Simulation summary

When MnEuO3 [Pnma] is calculated with GGA-PBE, the elastic stiffness coefficient c33 is 255 GPa, the elastic stiffness coefficient c44 is 86.2 GPa and the elastic stiffness coefficient c66 is 92.2 GPa. Experiment gives SiO2 (P3121) a transverse speed of sound of 4.05 km/s (Voigt-Reuss-Hill average of measured elastic constants). Experiment gives SiO2 (amorphous) a Poisson's ratio of 0.17, a longitudinal speed of sound of 5.95 km/s (isotropic glass) and a Debye temperature of 492 K (low-temperature limit). When SiO2 [I41/amd] is calculated with r2SCAN meta-GGA, the elastic stiffness coefficient c33 is 379.2 GPa, the elastic stiffness coefficient c44 is 178.1 GPa, the ν_H is 0.229, the speed of sound (longitudinal, polycrystalline) is 11.07 km/s, the v_t (polycrystal) is 6.567 km/s and the θ_D from the mean sound velocity is 1059 K. When Al2Y [Fd-3m] is calculated with BEEF-vdW, the elastic stiffness coefficient c33 is 179 GPa, the elastic stiffness coefficient c44 is 58.3 GPa and the elastic stiffness coefficient c66 is 58.3 GPa. When Tl2BaSe2O8 [R-3m] is calculated with HSE06 hybrid DFT, the elastic stiffness coefficient c33 is 33.51 GPa, the elastic stiffness coefficient c44 is 8.49 GPa and the ν_H is 0.414. When TiSrO3 (Pm-3m) is measured, the C44 is 122 GPa (cubic perovskite). We ran HSE06+D3 on cubic TiSrO3 [Pm-3m] and found that its elastic stiffness coefficient c33 is 388 GPa, its elastic stiffness coefficient c44 is 131 GPa and its elastic stiffness coefficient c66 is 131 GPa. Measurements on LuPO4 (I41/amd) find a C33 of 382 GPa (Brillouin scattering), a C44 of 84.6 GPa (Brillouin scattering) and a C66 of 21.7 GPa (Brillouin scattering). We ran r2SCAN meta-GGA on zircon-type LuPO4 [I41/amd] and found that its elastic stiffness coefficient c33 is 397 GPa, its elastic stiffness coefficient c44 is 86.6 GPa and its elastic stiffness coefficient c66 is 24.0 GPa. When CdMg6O7 [R-3m] is calculated with GGA-PBEsol, the elastic stiffness coefficient c33 is 332.3 GPa, the elastic stiffness coefficient c44 is 93.01 GPa, the ν_H is 0.227, the speed of sound (longitudinal, polycrystalline) is 8.165 km/s, the v_t (polycrystal) is 4.851 km/s and the θ_D from the mean sound velocity is 745.9 K. When GePb2 [P3m1] is calculated with GGA-PBEsol, the elastic stiffness coefficient c33 is 62.46 GPa, the elastic stiffness coefficient c44 is 11.38 GPa, the ν_H is 0.355, the speed of sound (longitudinal, polycrystalline) is 2.580 km/s, the v_t (polycrystal) is 1.222 km/s and the θ_D from the mean sound velocity is 125.6 K. We ran HSE06 hybrid DFT on AuLuSi [P63mc] and found that its elastic stiffness coefficient c33 is 125.0 GPa, its elastic stiffness coefficient c44 is 74.01 GPa, its ν_H is 0.270, its speed of sound (longitudinal, polycrystalline) is 4.089 km/s, its v_t (polycrystal) is 2.297 km/s and its θ_D from the mean sound velocity is 283.7 K. Measurements on Y (P63/mmc) find a C33 of 76.9 GPa, a C44 of 23.82 GPa (hcp, single crystal, 350 K) and a C66 of 24.7 GPa (hexagonal, single crystal, 298 K). We ran revTPSS on alpha-Y and found that its elastic stiffness coefficient c33 is 84.3 GPa, its elastic stiffness coefficient c44 is 26.6 GPa and its elastic stiffness coefficient c66 is 27.5 GPa. When Ni5Nb3Ti2 [P4/mmm] is calculated with r2SCAN meta-GGA, the elastic stiffness coefficient c33 is 270.0 GPa, the elastic stiffness coefficient c44 is 78.19 GPa, the ν_H is 0.374, the speed of sound (longitudinal, polycrystalline) is 5.702 km/s, the v_t (polycrystal) is 2.555 km/s and the θ_D from the mean sound velocity is 357.6 K. We ran GGA-PBEsol on Zn2SeO [P-4m2] and found that its elastic stiffness coefficient c33 is 98.25 GPa, its elastic stiffness coefficient c44 is 35.53 GPa, its ν_H is 0.351, its speed of sound (longitudinal, polycrystalline) is 4.845 km/s, its v_t (polycrystal) is 2.319 km/s and its θ_D from the mean sound velocity is 306.7 K.